DFT results

GGA-PBEsol run on B1 strontium sulfide, P = 6 GPa finished: bulk elastic modulus = 78 GPa [experimental value: SrS (Fm-3m) at ambient pressure: bulk modulus 58 GPa (powder)]
r²SCAN run on Mn12Ge4N3 (P4/m) finished: theoretical density = 6.68 g/cm³, energy above the convex hull of competing phases = 10 meV atom⁻¹, cohesive energy per atom = 3.95 eV per atom, DOS at the Fermi level = 0.41 per eV per atom
PBEsol+DMFT at 600 K with a fixed double counting, paramagnetic run on Fe4ZnB4 (Immm), double counting: fixed, kelvin: 600 finished: energy gap from paramagnetic DMFT = 0.0 eV, effective mass enhancement from dynamical mean-field theory = 2.7, coefficient of the T-linear electronic heat capacity per formula unit in DMFT = 101.4 mJ/(mol K²), maximum persistent local moment μ_loc (one Cartesian component, paramagnetic DMFT) = 1.1 Bohr magnetons, largest instantaneous local magnetic moment along one axis from DMFT = 1.96 Bohr magnetons
r2SCAN+rVV10 run on TiTcS2Br2 (Imm2, No. 44) finished: theoretical density = 4.97 g/cm³, cohesive energy per atom = 4.61 eV per atom
anisotropic Eliashberg theory in PBEsol run on Li2In (Cmcm, No. 63) finished: Tc obtained by solving the anisotropic Eliashberg equations = 0.2 K
r2SCAN+rVV10 run on MgPdBr6 (C2, No. 5) finished: E_f = -0.83 eV per atom
r²SCAN run on strontium metaniobate (SrNb2O6) (P-31m, No. 162) finished: maximum phonon frequency ω_max at the Gamma point (no NAC) = 743 1/cm
r²SCAN run on Na3AsS4 (P-421c) finished: theoretical density = 2.57 g/cm³, energy above the convex hull of competing phases = -31 meV atom⁻¹, cohesive energy per atom = 3.17 eV per atom
r2SCAN+U run on inverse spinel nickel aluminate (Imma, No. 74) finished: E_f = -2.77 eV per atom [experimental value: NiAl2O4 (cubic, Fd-3m): formation enthalpy -1920.5 kJ/mol (298 K)]
GGA-PBE run on cubic titanium carbide (remark: without LO-TO splitting) finished: highest Γ-point phonon frequency = 517 1/cm
r²SCAN run on Ba3RuON4 (I4/mcm, No. 140) finished: E_f = -1.03 eV per atom
r2SCAN+rVV10, for the best-conducting or the mean polarisation run on NaCu2S2 (R-3m) finished: Epl of the lowest plasmon mode (best-conducting or average polarization) = 2.10 eV
r²SCAN run on RaBa (Pm-3m, No. 221) finished: magnetic moment = 0.00 μB/atom
r²SCAN run on iron oxyhydroxide (FeO2H) (Pnnm, No. 58) finished: largest local moment = 3.85 Bohr magnetons, magnetization = 0.00 T, energy of the lowest non-ferromagnetic order relative to the ferromagnetic state = -256 meV per magnetic atom [experimental value: FeO2H (Pnma): ordered moment 4.45 μB (powder, for Fe, neutron diffraction); FeO2H (goethite, Pnma): saturation magnetisation 0.0025 T (weak parasitic ferromagnetism, approximate)]
the Bethe-Salpeter equation (on r2SCAN's bands) run on Cs2ZnOs(CN)6 (Fm-3m, No. 225) finished: total oscillator strength density of the lowest-lying bright exciton = 2.53 per nm³, f_osc (first bright exciton, optimal polarization) = 2.5 per nm³, BSE binding energy of the lowest singlet exciton = 1.790 eV, energy separation from S1 to the first bright excitonic state = 463 meV, splitting between the lowest singlet and the first non-dark singlet = 463 meV
HSE06 run on Na2CoO3 (Cmcm, No. 63) finished: calculated minimum direct band gap = 3.10 eV, theoretical density = 2.66 g/cm³
r²SCAN run on ordered Ba0.5Sr0.5Pd2 (F-43m, No. 216) finished: electrical resistivity of a square nanowire 8 nm wide at 300 K (r2SCAN) = 75.8 uOhm cm
BLYP run on Cr2PCl (P-4m2) finished: lowest Γ-point phonon frequency excluding acoustic modes (imaginary reported as negative) = 65.17 1/cm
GGA-PBEsol run on wurtzite boron nitride, +1.6% biaxial strain parallel to (11-20), zero out-of-plane strain finished: effective mass of electrons = 0.42 m_0
LAK run on L12 TiPd3 finished: mean atomic volume = 15.7 A^3/atom [experimental value: volume 13.94 Å³/atom (diffraction)]
GGA-PBEsol run on PtAlSi (F-43m) finished: magnetic moment = 0.00 μB/atom
GGA-PBE run on rock-salt scandium arsenide (Fm-3m, No. 225) finished: bulk elastic modulus = 86 GPa
optB86b-vdW run on PbSnF6 (R-3, No. 148) finished: magnetic moment = 0.00 μB/atom
GGA-PBEsol run on Mo3Ir (Pm-3n), on the lattice of Nb3Ir finished: lowest Γ-point phonon frequency excluding acoustic modes (imaginary reported as negative) = 70.49 1/cm